First-principles data

Compound	Space group	System	Method	Remark	Result	experiment
Pd₃RhZr₄	Pm	-	r2SCAN meta-GGA	-	elastic shear modulus 34.3 GPa; modulus of elasticity 95.6 GPa; Poisson's ratio ν 0.39; theoretical density 8.70 g/cm^3; B 142 GPa; universal elastic anisotropy index 1.4	-
GaRh₂Mg₂	P4/mbm	-	r2SCAN meta-GGA	-	L* (CIELAB colour) 78; CIELAB a* (+ red, − green) -2; CIELAB b* (+ yellow, − blue) 3; chroma in the CIE L*a*b* colour space 4	-
Al₂GaCo	Cmcm	-	r2SCAN meta-GGA	-	n(Co 3d) per atom summed over filled states 8.0; EF-referenced center of mass of the occupied Co 3d partial DOS -2.16 eV; n(Ga 4s) per atom summed over filled states 1.1; EF-referenced center of mass of the occupied Ga 4s partial DOS -6.48 eV; n(Ga 4p) per atom summed over filled states 2.1; EF-referenced center of mass of the occupied Ga 4p partial DOS -4.60 eV	-
Sn₂In₂CsCl₇	Imm2	-	r2SCAN+rVV10	-	average electron effective mass 1.30 m₀	-
Ta4GeC2As	P-6m2	-	r2SCAN meta-GGA	-	real dielectric function ε1(633 nm) -2.5; ε″(633 nm) 28	-
Mg₈SeSTe₆	Pm	under uniaxial strain of +1% in the [010] direction	HSE06 hybrid DFT	-	calculated energy gap 3.3 eV	-
Ge₃₃Se₃₂Te₃₅ glass	-	-	r2SCAN with HSE06's shift	a learned potential made the glass	n(1550 nm) 3.550	-
Sn₂InIr	Cmcm	-	r2SCAN meta-GGA	-	imaginary dielectric function ε2 (interband only) at 3 eV 20; imaginary dielectric function ε2 (interband only) at 5 eV 12	-
wurtzite-derived zinc titanium nitride	-	electron transport	HSE06 + SOC	-	S at carrier concentration 1e+18 cm⁻³ and T = 900 K -714 μV/K; S at carrier concentration 1e+19 cm⁻³ and T = 900 K -516 μV/K; S at carrier concentration 1e+20 cm⁻³ and T = 900 K -321 μV/K; S at carrier concentration 1e+21 cm⁻³ and T = 900 K -154 μV/K	-
SnAl₂Te	I4̄2d	-	r2SCAN+rVV10	-	electron effective mass in the ab plane 0.47 m₀; electron effective mass me* along the c direction 0.33 m₀	-
TaTiSe₄	P2/m	-	r2SCAN+rVV10	-	L* (CIELAB colour) 63; CIELAB a* (+ red, − green) 13; CIELAB b* (+ yellow, − blue) 16; chroma in the CIE L*a*b* colour space 21	-
Bi₂La₄S₉	Pnma	interstitial La (Laᵢ)	r2SCAN+rVV10 with HSE06 band edges	further charges may be stable	(+2/+3) level relative to the valence band maximum 1.56 eV; (+2/+3) level's depth below the conduction band minimum 0.15 eV; (+1/+2) level relative to the valence band maximum 1.64 eV; (+1/+2) level's depth below the conduction band minimum 0.07 eV; (0/+1) level relative to the valence band maximum 1.69 eV; (0/+1) level's depth below the conduction band minimum 0.02 eV	-
Sn₂PdMg₂	C2/m	-	r2SCAN meta-GGA	-	electric field gradient Vzz at Pd -5.98 ×10²¹ V/m²; Pd-site field-gradient asymmetry parameter 0.46; Pd quadrupolar coupling constant CQ (absolute value) 95.4 MHz; highest pure quadrupole resonance frequency of palladium 27.5 MHz	-
PbCu2O2	C2/c	-	DFT (PBEsol)	-	B0 60 GPa	-
Bi₃CuTb₅	P6̄2m	-	r2SCAN+rVV10	-	total magnetic moment μ_tot excluding 4f electrons 0.00 μB per formula unit	-
CuZrF₆·4H₂O	P2₁/c	-	r2SCAN+rVV10	-	formation energy -2.0 eV per atom	-
SnRb₂TeO₆	R3	-	r2SCAN meta-GGA	-	atomic volume 17 Å³/atom	-
FeMgLa₂O₆	C2/m	-	r2SCAN+U and HSE06	-	position of the strongest infrared absorption band 356 1/cm; integrated molar absorption coefficient of the strongest IR band 1404 km/mol; total infrared intensity 9325 km/mol; wavenumber of the highest-lying longitudinal polar phonon 719 1/cm	-
AlN(101̄0) covered by Ta₅B₆	-	-	r2SCAN with HSE06 band edges	this method failed its lab check	φBn 2.56 eV; φBp 3.05 eV	-
ZnBeTe₂	P3m1	biaxial ε∥ = -0.75%, (0001) plane	PET-OMat-S (machine-learned potential)	-	average lattice thermal conductivity at 300 K 18.30 W/mK; lattice thermal conductivity perpendicular to the c axis at 300 K 19.52 W/mK; c-axis κ_lat at 300 K 15.85 W/mK; mean κ_lat of the monoisotopic crystal at T = 300 K 19.77 W/mK	-
V₁₂Sr₁₆O₃₉	P1	-	r2SCAN+U	-	stiffness matrix element C24 1.7 GPa; stiffness matrix element C25 0.0 GPa; stiffness matrix element C26 0.1 GPa; stiffness matrix element C34 0.1 GPa; stiffness matrix element C35 0.0 GPa; stiffness matrix element C36 0.1 GPa	-
ScAgSe₂	R3̄m	temperature: 600, bands: hse06, doping: 21	Boltzmann transport at a constant relaxation time (r2SCAN's bands fitted to HSE06's, with spin-orbit coupling)	-	thermoelectric power for 10²¹ electrons/cm³ at 600 K assuming a constant relaxation time -163 μV/K; electron conductivity effective mass at n = 10²¹ cm⁻³ and 600 K 1.25 m₀; Nv*K* (n-type, n = 10²¹ cm⁻³, T = 600 K) 4.6; (S²σ)_max for electron doping (CRTA, τ = 10 fs, T = 600 K) 60.3 μW/(cm K²); maximum n-type power factor along the best axis at 600 K (τ = 10 fs) 85.5 μW/(cm K²); n-type PF_best/PF_worst at 600 K and the optimal doping for the best axis 7.1	-
Sn₃S₅Se	P31m	+1.5% biaxial strain parallel to (0001), zero out-of-plane strain	HSEsol	-	calculated minimum vertical band gap 2.151 eV	-
ZrHfSr₂P₄	P2/m	-	r2SCAN meta-GGA	-	elastic shear modulus 55.9 GPa; modulus of elasticity 137 GPa; Poisson's ratio ν 0.22; theoretical density 5.15 g/cm^3; B 82.0 GPa; universal elastic anisotropy index 0.64	-
spinel sodium molybdate	-	-	r2SCAN+rVV10	-	theoretical density 3.74 g/cm^3; decomposition energy ΔEd (compound minus competing phases) -100 meV atom⁻¹; cohesion energy 5.07 eV per atom	density = 3.5 g/cm³
GaAgFr₂F₆	Fm3̄m	biaxial ε∥ = +1.5%, (111) plane	PET-MAD-S 1.6 (machine-learned potential)	-	lowest optical phonon frequency at Γ (imaginary shown as negative) 60.96 1/cm	-
ZnInPS	R3m	-	r2SCAN meta-GGA	-	ratio of bulk to shear moduli (K/G) 2.13; compressional wave velocity 5.05 km/s; transverse sound velocity 2.72 km/s; Debye-averaged speed of sound 3.03 km/s; TD 318 K; minimum lattice thermal conductivity 0.72 W/mK	-
Bi2Te3-type indium(III) telluride	R3̄m	-	rev-vdW-DF2	-	atomic volume 31 Å³/atom	In2Te3 (F-43m): volume = 35.18 Å³/atom (diffraction)
MgBe2S3	Cc	Ho on Mg's site, in the growth that favours it most	r2SCAN with HSE06 band edges	further charges may be stable	ΔEf(q = +1) with the Fermi energy at the VBM -0.97 eV; ΔEf(q = 0) with the Fermi energy at the VBM 2.42 eV; ΔEf(q = -1) with the Fermi energy at the VBM 6.82 eV	-
PbIn2Cl4	Pbam	-	r2SCAN+rVV10	-	⟨q_Bader⟩(Pb) 1.32 e; ⟨q_Bader⟩(In) 0.79 e; ⟨q_Bader⟩(Cl) -0.73 e	-
TiHfSi₂O₈	I4̄m2	fixed HfSnSi₂O₈ cell	r2SCAN0+SOC	-	calculated energy gap 5.2 eV	-
Al₈GdSr₃	R3m	-	r2SCAN+rVV10	-	atomic volume 22 Å³/atom	-